Crystal	Space group	Case	Theory	Remark	Result	measured
monoclinic In4P2AsSb	Pm	neutral vacancy on the P sublattice (site 4 of 4), 32-atom cell, from the pure elements	HSE06 hybrid DFT	doubtful: it includes the strain energy of another functional's geometry	formation energy 2.47 eV	-
rhombohedral In2AuNi	R3m	-	r2SCAN meta-GGA	without LO-TO splitting	ω_max(Γ) 216 1/cm	-
MnCoB3	Cmcm	-	r2SCAN+DMFT at 600 K with a fixed double counting	-	magnetic-ion contribution to the states at the poorer edge of the DMFT gap (0 if there is no gap or a wide band sets it) 0.00 %; average long-lived magnetic moment of the Mn atoms from DMFT 1.41 μB	-
orthorhombic CuYRaSe3	Cmcm	-	r2SCAN+rVV10	-	energy above the convex hull 0.0 meV atom⁻¹; cohesive energy of the solid 4.86 eV/atom; ρ 6.46 g/cc; formation energy with SOC -1.817 eV/atom	-
Pm-3m ErMg(110) on Fm-3m KCl(100)	-	-	r2SCAN+rVV10	this method failed a lab check: work of separation	work of interfacial separation 0.30 J/m^2	-
Lu3Al5O12	Ia-3d	-	r2SCAN meta-GGA	without LO-TO splitting	ω_max(Γ) 886 1/cm	Lu3Al5O12 (Ia-3d): highest zone-centre phonon 864 cm⁻¹ (polycrystal, doped, 295 K, Raman scattering)
tetragonal Sn3ZnLa12	P4/mmm	-	r2SCAN meta-GGA	-	total spin mag. moment incl. SO coupling 0.23 μB per formula unit	-
triclinic VTa7C8	P-1	N-for-C substitution (site 4 of 4), 1 in 16	DFT (PBEsol)	-	energy of substitution -1.21 eV	-
monoclinic IrBa8O2	C2/m	-	r2SCAN+rVV10	-	D(E_F) with spin-orbit interaction 0.52 per eV per atom	-
orthorhombic AlK2RbAs2	Ibam	-	r2SCAN+rVV10	-	electric field gradient (EFG) V_zz at rubidium nuclei -10.8 ×10²¹ V/m²; EFG asymmetry parameter η at the Rb site 0.02; magnitude of C_Q(Rb) 34.8 MHz; max. NQR freq. (Rb) 17.4 MHz; electric field gradient (EFG) V_zz at potassium nuclei -3.05 ×10²¹ V/m²; EFG asymmetry parameter η at the K site 0.65	-
rhombohedral In3O3N	R-3m	-	r2SCAN meta-GGA	-	average self-force constant of In 248 N/m; average self-force constant of O 163 N/m; average self-force constant of N 262 N/m	-
FeGe2	P4/mmm	spins alternating (100) planes	AM05	-	DOS within ~0.4 eV of E_F 0.581 states/eV per atom; largest local magnetic moment (spin contribution) 0.084 μB	FeGe2 (tetragonal Al2Cu type, I4/mcm): ordered moment 1.2 μB (for Fe)
triclinic C10H22MnN4O16P4	P-1	at 7.5 GPa	HSEsol	-	net magnetic moment μ 0.09 μB/atom	-
CoNi4Cu	P4/mmm	-	r2SCAN meta-GGA	-	N(E_F) 1.18 per eV per atom	-
hexagonal Zn2FeTi6	P-62m	-	r2SCAN meta-GGA	-	heat of formation -0.09 eV/atom	-
orthorhombic InMgFrF6	Imma	-	r2SCAN meta-GGA	-	energy above the convex hull 0.0 meV atom⁻¹; ρ 5.18 g/cc; formation energy with SOC -3.239 eV/atom	-